Calculated properties

Crystal, Space group, System, lab value, Functional, Remark, Result
PbGaCl3, #12, -, -, r²SCAN+rVV10, -, electron effective mass along b 0.43 m0; electron effective mass m_e* at 15° from a 0.72 m0; effective electron mass at 15° to the ab-plane normal 2.6 m0
Pd3Te2, #63, -, -, PBEsol+SOC, -, energy of the highest-frequency phonon mode 24 meV
LiPbCeSe3, #11, -, -, r²SCAN+rVV10, -, electron occupation of the 6s subshell per lead atom 1.9; centroid of the occupied Pb 6s PDOS (E_VBM = 0) -7.66 eV; electron occupation of the 6p subshell per lead atom 1.6; electron occupation of the 5d subshell per cerium atom 1.7; electron occupation of the 4f subshell per cerium atom 1.2; centroid of the occupied Ce 4f PDOS (E_VBM = 0) -0.22 eV
Ti6CrMn5, Cmmm, -, -, MACE-MPA-0 (machine-learned potential), -, mean atomic volume 13.3 Å³/atom
InAsS3, #36, valence-band holes, -, r²SCAN+SOC, "The undoped crystal's own electrons and holes change the coefficient by 10 μV/K or more up to 10¹⁸ per cm³ at 900 K, and the second set's often at heavier doping and lower temperature too. Those values hang on the gap, and on giving electrons and holes the same relaxation time. r2SCAN usually makes a gap too narrow. HSE06 gives these bands a gap of 1.48 eV", largest ratio of power factor to scattering time at 300 K 16 ×10¹⁰ W/(m K² s); largest ratio of power factor to scattering time at 600 K 39 ×10¹⁰ W/(m K² s); largest ratio of power factor to scattering time at 900 K 53 ×10¹⁰ W/(m K² s)
reidite-type HfSiO4(001) surface, -, "terminated by 2 O over HfSi, from the bulk band edges", -, HSE06 hybrid DFT, -, E_vac − E_VBM 8.85 eV
MgNbCo2, #123, -, -, r2SCAN meta-GGA, -, worst-axis resistivity scaling figure of merit ρ_0 × λ 52.0 ×10⁻¹⁶ Ω m²
Tl2Ba2PbCu2O8, #139, -, -, r2SCAN meta-GGA, -, convex hull distance ΔE_hull 54 meV per atom; E_coh 4.17 eV atom⁻¹; mass density 8.21 g/cm³; formation energy with SOC -1.366 eV atom⁻¹
BiNbO4, I41/a, holes, -, HSE06+SOC, -, largest ratio of power factor to scattering time at 300 K 19 ×10¹⁰ W/(m K² s); largest ratio of power factor to scattering time at 600 K 39 ×10¹⁰ W/(m K² s); largest ratio of power factor to scattering time at 900 K 59 ×10¹⁰ W/(m K² s)
Y3ScO6, #206, "O 1s XPS peak, reference: IrO2, in space group 136", -, r2SCAN meta-GGA, -, core-level binding energy referenced to the VBM 527.47 eV; XPS binding energy shift -2.53 eV; initial-state component of the XPS chemical shift -4.18 eV; final-state contribution to the CLS 1.65 eV
Na4LiMnOF5, #160, -, -, r²SCAN+U, -, mass density 2.98 g/cm³; energy relative to competing phases 64 meV per atom
brannerite-type MgV2O6, #12, -, "a = 9.296, b = 3.5, c = 6.741 Å (monoclinic brannerite-type, powder XRD, on the paper's own axes)", r2SCAN meta-GGA, -, a-axis lattice constant 9.327 Å; cell length b 3.439 Å; unit-cell edge length c 6.784 Å; angle β between lattice vectors a and c 111.58 °
Na2ZnGe2Se6, #140, -, -, DFT-LDA, -, formation energy -0.58 eV atom⁻¹
VPd6Au5, #71, -, -, r2SCAN meta-GGA, -, computed fundamental gap including spin–orbit effects 0.00 eV
Mg3PdCu2, #164, -, -, r2SCAN meta-GGA, -, mean Bader atomic volume of magnesium 5.7 Å^3; mean Bader atomic volume of palladium 28.9 Å^3; mean Bader atomic volume of copper 23.2 Å^3
chalcopyrite ZnSiAs2, I-42d, holes, -, HSE06+SOC, -, "S (600 K, doping 1e+18 cm⁻³) 549 μV/K; S (600 K, doping 1e+19 cm⁻³) 357 μV/K; S (600 K, doping 1e+20 cm⁻³) 191 μV/K; S (600 K, doping 1e+21 cm⁻³) 80 μV/K"